Computed values

| crystal | symmetry | case | theory | result | observed |
|---|---|---|---|---|---|
| cubic Hf₂RuCu | Fm-3m, no. 225 | - | HSE06 | lowest optical phonon at the zone centre (negative if imaginary) 121.2 cm⁻¹ | - |
| orthorhombic Cu₂SiS₃ | Cmc2₁, no. 36 | +2.25% biaxial strain in the (010) plane, other dimensions held | PBEsol | lowest optical phonon at the zone centre (negative if imaginary) 70.00 cm⁻¹ | - |
| tetragonal Ba₃PtO₄ | I4/mmm, no. 139 | - | r²SCAN | lowest optical phonon at the zone centre (negative if imaginary) 22.54 cm⁻¹ | - |
| monoclinic SrZnSeO₅ | C2/c, no. 15 | on the lattice of SrZnTeO5 | PBEsol | lowest optical phonon at the zone centre (negative if imaginary) -172.7 cm⁻¹ | - |
| CsNS3 | R3m | - | PBEsol | lowest optical phonon at the zone centre (negative if imaginary) 67.19 cm⁻¹ | - |
| rhombohedral Li₂Hg₂PSb | R3m, no. 160 | -1.5% uniaxial strain along [1-100] | r²SCAN | lowest optical phonon at the zone centre (negative if imaginary) 27.83 cm⁻¹ | - |
| tetragonal Hg₄S₂SeTe | I-4, no. 82 | - | r²SCAN | lowest optical phonon at the zone centre (negative if imaginary) 15.67 cm⁻¹ | - |
| tetragonal Li₂MgGeTe₄ | I-4, no. 82 | - | r²SCAN | lowest optical phonon at the zone centre (negative if imaginary) 45.12 cm⁻¹; mean electronic relative permittivity 6.072; long-wavelength refractive index (mean over directions) 2.464 | - |
| orthorhombic LaGeN₂F | Cmcm, no. 63 | -2.4% uniaxial strain along [100] | PBEsol | lowest optical phonon at the zone centre (negative if imaginary) -36.59 cm⁻¹ | - |
| Sr2Ni2Ru2Si3Ge | C2 | -1.5% biaxial strain in the (001) plane | r²SCAN | lowest optical phonon at the zone centre (negative if imaginary) 119.4 cm⁻¹ | - |
| rhombohedral tungsten(IV) sulfide | - | +3% biaxial strain in the (0001) plane | rev-vdW-DF2 | lowest optical phonon at the zone centre (negative if imaginary) 281.8 cm⁻¹; mean lattice thermal conductivity at 300 K 91.30 W/(m K); lattice thermal conductivity across the c axis at 300 K 135.1 W/(m K); lattice thermal conductivity along the c axis at 300 K 3.630 W/(m K); mean lattice thermal conductivity at 300 K with a single isotope of each element 119.6 W/(m K) | unstrained WS2 (P63/mmc): thermal conductivity = 53 W/(m K) (bilayer), thermal conductivity = 124 W/(m K) (in the basal plane, 295 K), thermal conductivity = 1.7 W/(m K) (along c, 295 K) |
| trigonal ZrSnSSe₃ | P3m1, no. 156 | at 1.5 GPa | r2SCAN+rVV10 | lowest optical phonon at the zone centre (negative if imaginary) 29.07 cm⁻¹ | - |
| trigonal BaInBi | P3m1, no. 156 | - | PET-MAD-S 1.6 (machine-learned potential) | lowest optical phonon at the zone centre (negative if imaginary) 76.54 cm⁻¹ | - |
| cubic Rb₂CaMgF₆ | Fm-3m, no. 225 | at 3 GPa | PBEsol | lowest optical phonon at the zone centre (negative if imaginary) 67.74 cm⁻¹ | - |
| trigonal In₄Al₂AsSb₅ | P3m1, no. 156 | -1% biaxial strain in the (0001) plane | r²SCAN | lowest optical phonon at the zone centre (negative if imaginary) 25.42 cm⁻¹ | - |
| trigonal Ca₃Cu₂Zn₂P₄ | P-3m1, no. 164 | - | r²SCAN | lowest optical phonon at the zone centre (negative if imaginary) 62.58 cm⁻¹ | - |
| trigonal MgSn₂S₃ | P-3m1, no. 164 | - | PET-MAD-S 1.6 (machine-learned potential) | lowest optical phonon at the zone centre (negative if imaginary) 56.02 cm⁻¹ | - |
| orthorhombic Co₄Ni | Immm, no. 71 | +1.2% biaxial strain in the (100) plane | r²SCAN | lowest optical phonon at the zone centre (negative if imaginary) 116.3 cm⁻¹ | - |
| orthorhombic C₆H₁₃ClN₂ | Cmc2₁, no. 36 | at 2 GPa | rVV10 | lowest optical phonon at the zone centre (negative if imaginary) 74.89 cm⁻¹ | - |
| monoclinic Pb₂Cd₂S₃Te | Pm, no. 6 | - | SevenNet-0 (machine-learned potential) | lowest optical phonon at the zone centre (negative if imaginary) 23.14 cm⁻¹ | - |
| CdZnSSe | R3m | - | PBEsol | lowest optical phonon at the zone centre (negative if imaginary) 28.73 cm⁻¹ | - |
| monoclinic HgZn₃SSe₃ | Cm, no. 8 | - | Stillinger-Weber (force field) | lowest optical phonon at the zone centre (negative if imaginary) 61.47 cm⁻¹ | - |
| hexagonal MgYCu₂ | P6₃/mmc, no. 194 | - | PBEsol | lowest optical phonon at the zone centre (negative if imaginary) 80.00 cm⁻¹; resistivity from phonons at 300 K (in the basal plane) 24.49 μΩ cm; resistivity from phonons at 300 K (along c) 24.59 μΩ cm; electron-phonon coupling constant λ 0.516; electrons' mean free path at 300 K 4.649 nm | - |
| tetragonal HfZn₂Si | P4/mmm, no. 123 | - | PBEsol | lowest optical phonon at the zone centre (negative if imaginary) 114.6 cm⁻¹; resistivity from phonons at 300 K (in the basal plane) 10.46 μΩ cm; resistivity from phonons at 300 K (along c) 14.73 μΩ cm; electron-phonon coupling constant λ 0.378; electrons' mean free path at 300 K 10.56 nm | - |